[HSE06 + spin-orbit coupling] BaSi7N10 (Pc), mobile holes (h⁺): thermoelectric power (TEP) at 900 K with doping of 1e+18 per cubic centimetre = 764 μV/K, thermoelectric power (TEP) at 900 K with doping of 1e+19 per cubic centimetre = 566 μV/K, thermoelectric power (TEP) at 900 K with doping of 1e+20 per cubic centimetre = 368 μV/K, thermoelectric power (TEP) at 900 K with doping of 1e+21 per cubic centimetre = 170 μV/K
[HSE06 hybrid DFT] Mg2TiO4 (P4122), Ti 2p3/2 core level: core-electron binding energy (CEBE) measured from the VB top = 455.16 eV
[r2SCAN+U+rVV10] CdI2-type TiCl2 (P-3m1): square root of the per-axis mean-square displacement (MSD) of Ti at 298 K = 0.115 Å, square root of the per-axis mean-square displacement (MSD) of Cl at 298 K = 0.117 Å
[r2SCAN+D4] SbAsSe3 (Pnma): theoretical minimum vertical gap between the valence and conduction bands = 0.73 eV
[r2SCAN meta-GGA] LaGe (Cmcm): resistivity ρ at 300 K = 66.0 μΩ-cm [expt.: LaGe (Pnma): resistivity 67 μΩ cm (298 K)]
[r2SCAN meta-GGA] BaPd2Si2 (Cmcm): energy of the highest-frequency phonon mode = 46 meV
[r2SCAN + spin-orbit coupling] ordered Hf0.5Ti0.5O2 (I-4m2), electrons in the conduction band: peak relaxation-time-normalized power factor at 300 K = 10 ×10¹⁰ W/(m K² s), peak relaxation-time-normalized power factor at 600 K = 21 ×10¹⁰ W/(m K² s), peak relaxation-time-normalized power factor at 900 K = 29 ×10¹⁰ W/(m K² s)
[r2SCAN meta-GGA] Cu6PdSr2Si (R-3m): mean net atomic charge of Sr from Bader analysis = 1.40 e, mean net atomic charge of Pd from Bader analysis = -0.86 e, mean net atomic charge of Cu from Bader analysis = -0.31 e, mean net atomic charge of Si from Bader analysis = -0.06 e
[r2SCAN meta-GGA] Zr2Mg (R-3m): plasma energy ħω_p = 3.5 eV, ⟨v_F²⟩^(1/2) = 0.50 ×10⁶ m/s, logarithmic average phonon frequency ω_log = 12 meV, ħω̄_2 = 14 meV, λ⟨ω²⟩ = 100 meV², phonon energy at 50% of the integrated e-ph coupling strength λ = 10 meV
[r2SCAN meta-GGA] WO3 (P4/nmm): cell volume per atom = 14.0 Å3/atom [expt.: volume 13.83 Å³/atom (diffraction)]
[r2SCAN meta-GGA] Sn2Al4La3 (P-62m): C11 = 94.6 GPa, C12 = 45.7 GPa, C13 = 45.2 GPa, C33 = 109 GPa, C44 = 56.0 GPa
[r2SCAN+U] TaFeO4 (C2/m): magnetic moment per atom = 0.00 μB per atom
[r2SCAN+rVV10 shifted to the HSE06 gap] PuCuNa2Cl8 (P-1): theoretical onset–gap separation (E_onset − E_gap) = 0.22 eV, photon energy at which the direct absorption coefficient reaches 10 μm⁻¹ = 3.62 eV, α_dir(589 nm) = 0.00 per μm, ideal PCE at 0.5 μm absorber thickness (direct transitions only) = 11.1 %
[r2SCAN meta-GGA] Bi3NiCo2La9 (P-3m1), -1.2% uniaxial strain along [1-100] (remark: doubtful: the cells may differ in a second way, such as a distortion that only some of them made, so their differences needn't come from the stated change): D(E) averaged from about 0.4 eV below to about 0.4 eV above E_F = 0.926 states/eV per atom
[r2SCAN meta-GGA] CaPd4GaSn2 (R-3m): D(E_F) = 0.38 per eV per atom
[r2SCAN meta-GGA] Li2GeSe3 (Cc): Li-site bond length averaged over the 4 nearest neighbours = 2.561 Å